First-principles data

HSE06 gives AcTaO4 (space group C2/c) a calculated least direct gap of 6.29 eV.
r2SCAN+rVV10 predicts that LuBiSe3 (space group Pnma) has a calculated least direct gap of 1.84 eV.
r2SCAN predicts that lead bromide (space group Fm-3m) has a calculated least direct gap of 3.38 eV. When PbBr2 (Pnma) is measured, the band gap is 4.1 eV (8 K, two-photon excitation spectroscopy).
r2SCANh predicts that Sr2BiFeO6 (space group P21/c) has a calculated least direct gap of 1.82 eV and a density of 6.80 g/cm³.
HSE06 gives Li2Cd3SiSb4 (space group I-42m) a calculated least direct gap of 0.79 eV.
HSE06 gives sodium tungstate (space group Fd-3m) a calculated least direct gap of 6.76 eV.
HSE06 gives Ba4ZrSnO8 (space group Cmmm) a calculated least direct gap of 5.05 eV.
HSE06+D3 predicts that Ba3Hf2O7 (space group I4/mmm) has a calculated least direct gap of 5.28 eV, a density of 7.93 g/cm³ and an energy above competing phases of -1 meV/atom.
HSE06 predicts that BaB2S4 (space group P4/nbm) has a calculated least direct gap of 3.40 eV.
r2SCAN gives SrBeF4 (space group P21/c) a calculated least direct gap of 8.62 eV.
r2SCAN+D4 predicts that N3S4Br (space group Cmcm) has a calculated least direct gap of 1.48 eV.
HSE06 predicts that K2Ta3Re3Se6 (space group P-6) has a calculated least direct gap of 1.12 eV.
HSE06 gives Mg3GeS4 (space group R3m) a calculated least direct gap of 0.53 eV and a density of 3.12 g/cm³.
HSE06 predicts that CsInBr3 (space group Fm-3m) has a calculated least direct gap of 1.82 eV.
r2SCAN predicts that LiBaAlSb2 (space group I-4m2) has a calculated least direct gap of 0.74 eV.
HSE06 predicts that Rb2W3Mo3Te6 (space group P-6) has a calculated least direct gap of 0.65 eV.